DFT results

Task: estimate the DFT (PBEsol) result for AlMo5 [Cmmm].
Answer: D(E) averaged from about 0.2 eV below to about 0.2 eV above EF 0.790 states/eV per atom, G_Hill 95.97 GPa, modulus of elasticity (Hill average) 253.9 GPa, Poisson's ratio (Voigt–Reuss–Hill average) 0.323, vL (polycrystal) 6.302 km/s and S-wave velocity of the polycrystalline material 3.222 km/s

Task: estimate the r2SCAN meta-GGA result for LaFeCoC2 [I-4m2].
Answer: ε1 at 633 nm 3.9 and dielectric loss factor ε″ at 633 nm wavelength 19

Task: estimate the HSE06 hybrid DFT result for a Mg atom occupying a Ta lattice site (Mg_Ta) in CuAl2-type Ta2Ni (1 in 16).
Answer: substitution energy 1.33 eV

Q: What does HSE06+D3(BJ) give for an In atom occupying a Hf lattice site (In_Hf) in 1T-hafnium diselenide (25% In)?
A: The calculated widest DOS gap near the Fermi level EF is 0.479 eV and the calculated energy gap between occupied and unoccupied states is 0.000 eV.
In the lab, undoped HfSe2 (CdI2 type, P-3m1) shows a band gap of 1.13 eV (indirect, optical absorption).

Task: estimate the r2SCAN+rVV10 result for Cs5SbSe4Br2 [Amm2].
Answer: Se 4p-band center vs. VBM (occupied states) -1.00 eV, electron occupation of the 4p subshell per bromine atom 5.8 and Br 4p-band center vs. VBM (occupied states) -1.75 eV

Q: What does r2SCAN+rVV10 give for amorphous C-Si-N-O (24 at.% Si, 14 at.% N and 10 at.% O, balance C, 2.413 g/cc) (remark: a learned potential made the glass; this method failed its lab check; its conductivities tend to be low)?
A: The 100 K thermal conductivity by the Allen-Feldman (AF) method is 0.414 W/m·K, the 150 K thermal conductivity by the Allen-Feldman (AF) method is 0.670 W/m·K, the 200 K thermal conductivity by the Allen-Feldman (AF) method is 0.874 W/m·K, the 250 K thermal conductivity by the Allen-Feldman (AF) method is 1.03 W/m·K, the 400 K thermal conductivity by the Allen-Feldman (AF) method is 1.31 W/m·K and the 500 K thermal conductivity by the Allen-Feldman (AF) method is 1.41 W/m·K.

Q: What does r2SCAN shifted to the HSE06 gap give for Li4PbGeO6 [C2]?
A: The n(0) is 1.92, the electronic contribution to the dielectric constant is 3.68, the RI at 589 nm is 1.96, the Δn(λ → ∞) is 0.097, the birefringence Δn at 589 nm is 0.108 and the Abbe number is 28.

Task: estimate the r2SCAN+D4 result for NaBeAs [P6_3/mmc].
Answer: mean atomic volume 18.4 Å^3/atom
In the lab, it shows a volume of 18.85 Å³/atom (diffraction).